alpha-cristobalite SiO2 (P41212): theory against experiment

### Heat capacity at 300 K
| source | value | notes |
|---|---|---|
| PBEsol | 46.17 J/(K mol SiO2) | calculated |
| experiment | 44.21 J/(mol K) | heat capacity, α-cristobalite, 298 K |
| experiment | 10.56 cal/(mol K) | heat capacity, cristobalite (low-temperature form), 298 K |

### C66
| source | value | notes |
|---|---|---|
| r2SCAN | 27.8 GPa | calculated |
| experiment | 25.7 GPa | Brillouin scattering |

### Debye temperature
| source | value | notes |
|---|---|---|
| non-SCC DFTB (tight binding) | 559 K | calculated |
| PET-OMAD-S (machine-learned potential) | 528.6 K | calculated |
| rev-vdW-DF2 | 548 K | calculated |
| PBEsol | 546.1 K | calculated |
| r2SCAN | 560.2 K | calculated |
| MACE-MPA-0 (machine-learned potential) | 555.2 K | calculated |
| PBE+D3(BJ) | 548.8 K | calculated |
| HSE06 | 576.3 K | calculated |
| rigid-ion Morse (force field) | 532.2 K | calculated |
| PET-OMat-S+D3(BJ) (machine-learned potential) | 484.2 K | calculated |
| Vashishta (force field) | 438.8 K | calculated |
| BEEF-vdW | 561.4 K | calculated |
| PBE | 558.6 K | calculated |
| experiment | 475 K | α-cristobalite, calorimetric, low-temperature limit, approximate |

### Poisson's ratio
| source | value | notes |
|---|---|---|
| MACE-MPA-0 (machine-learned potential) | -0.155 | calculated |
| PET-OMAD-S (machine-learned potential) | -0.274 | calculated |
| rigid-ion Morse (force field) | -0.148 | calculated |
| Vashishta (force field) | 0.101 | calculated |
| PBE+D3(BJ) | 0.004 | calculated |
| HSE06 | -0.225 | calculated |
| non-SCC DFTB (tight binding) | -0.211 | calculated |
| PBE | -0.222 | calculated |
| PET-OMat-S+D3(BJ) (machine-learned potential) | -0.079 | calculated |
| rev-vdW-DF2 | -0.051 | calculated |
| r2SCAN | -0.237 | calculated |
| BEEF-vdW | -0.132 | calculated |
| PBEsol | -0.23 | calculated |
| experiment | -0.166 | low cristobalite |
| experiment | -0.164 | single crystal, Brillouin scattering |
| experiment | -0.16 | α-cristobalite, average over directions |

### Highest zone-center phonon (calculated without LO-TO splitting)
| source | value | notes |
|---|---|---|
| SevenNet-l3i5 (machine-learned potential) | 1173 cm⁻¹ | calculated |
| PBE+D3(BJ)-ATM | 1146 cm⁻¹ | calculated |
| HSE06 | 1224 cm⁻¹ | calculated |
| PET-OMat-S (machine-learned potential) | 1176 cm⁻¹ | calculated |
| PBE | 1173 cm⁻¹ | calculated |
| Vashishta (force field) | 592.7 cm⁻¹ | calculated |
| PBEsol | 1184 cm⁻¹ | calculated |
| LDA | 1147 cm⁻¹ | calculated |
| rigid-ion Morse (force field) | 1086 cm⁻¹ | calculated |
| Tersoff (force field) | 1232 cm⁻¹ | calculated |
| BEEF-vdW | 1152 cm⁻¹ | calculated |
| SevenNet-0 (machine-learned potential) | 1168 cm⁻¹ | calculated |
| r2SCAN | 1199 cm⁻¹ | calculated |
| BKS (force field) | 1235 cm⁻¹ | calculated |
| experiment | 1196 cm⁻¹ | powder, infrared spectroscopy |

### C13
| source | value | notes |
|---|---|---|
| r2SCAN | -9.05 GPa | calculated |
| PBE | -6.81 GPa | calculated |
| LDA | -10.36 GPa | calculated |
| AM05 | -2.46 GPa | calculated |
| PET-OMat-S+D3(BJ) (machine-learned potential) | -4.43 GPa | calculated |
| PBEsol | -7.09 GPa | calculated |
| PBE+D3(BJ) | -1.21 GPa | calculated |
| HSE06 | -7.58 GPa | calculated |
| PET-MAD-S 1.6 (machine-learned potential) | -4.26 GPa | calculated |
| BEEF-vdW | -3.04 GPa | calculated |
| rigid-ion Morse (force field) | -4.91 GPa | calculated |
| non-SCC DFTB (tight binding) | -8.88 GPa | calculated |
| PET-OMAD-S (machine-learned potential) | -8.82 GPa | calculated |
| r2SCAN+SOC | -9.1 GPa | calculated |
| experiment | -4.4 GPa | single crystal, Brillouin scattering |

### Lattice thermal conductivity at 300 K
| source | value | notes |
|---|---|---|
| Boltzmann equation in r2SCAN | 4.65 W/(m K) | calculated |
| experiment | 6 W/(m K) | thermal conductivity, α-cristobalite, 298 K, approximate value |
| experiment | 6.15 W/(m K) | thermal conductivity, low cristobalite, 298 K |

### C12
| source | value | notes |
|---|---|---|
| PBEsol | 3.13 GPa | calculated |
| r2SCAN+SOC | 4.7 GPa | calculated |
| PBE+D3(BJ) | 1.39 GPa | calculated |
| SevenNet-l3i5 (machine-learned potential) | 2.91 GPa | calculated |
| PET-OMAD-S (machine-learned potential) | 1.77 GPa | calculated |
| HSE06 | 3.09 GPa | calculated |
| BEEF-vdW | 3.56 GPa | calculated |
| rev-vdW-DF2 | 3.97 GPa | calculated |
| rigid-ion Morse (force field) | 8.7 GPa | calculated |
| LDA | 4.71 GPa | calculated |
| PBE | 1.67 GPa | calculated |
| r2SCAN | 4.62 GPa | calculated |
| AM05 | 2.89 GPa | calculated |
| RPBE | 7.43 GPa | calculated |
| experiment | 3.8 GPa | Brillouin scattering |

### C11
| source | value | notes |
|---|---|---|
| BEEF-vdW | 67.09 GPa | calculated |
| r2SCAN+SOC | 57.23 GPa | calculated |
| BKS (force field) | 67.33 GPa | calculated |
| PBE | 57.91 GPa | calculated |
| non-SCC DFTB (tight binding) | 72.98 GPa | calculated |
| SevenNet-l3i5 (machine-learned potential) | 57.07 GPa | calculated |
| HSE06 | 59.88 GPa | calculated |
| LDA | 47.4 GPa | calculated |
| PBEsol | 52.38 GPa | calculated |
| RPBE | 71.35 GPa | calculated |
| PET-MAD-S 1.6 (machine-learned potential) | 56.47 GPa | calculated |
| PBE+D3(BJ) | 72.98 GPa | calculated |
| MACE-MPA-0 (machine-learned potential) | 55.34 GPa | calculated |
| r2SCAN | 57.35 GPa | calculated |
| experiment | 59.4 GPa | single crystal, Brillouin scattering |

### Lattice constant a
| source | value | notes |
|---|---|---|
| r2SCAN | 4.99 Å | calculated |
| LDA | 4.945 Å | calculated |
| PBE | 5.084 Å | calculated |
| HSE06 | 5.069 Å | calculated |
| PBEsol | 5.046 Å | calculated |
| experiment | 4.96 Å | α-cristobalite |
| experiment | 4.971 Å | α-cristobalite |
| experiment | 4.978 Å | α-cristobalite |
| experiment | 4.97 Å | α-cristobalite, 298 K |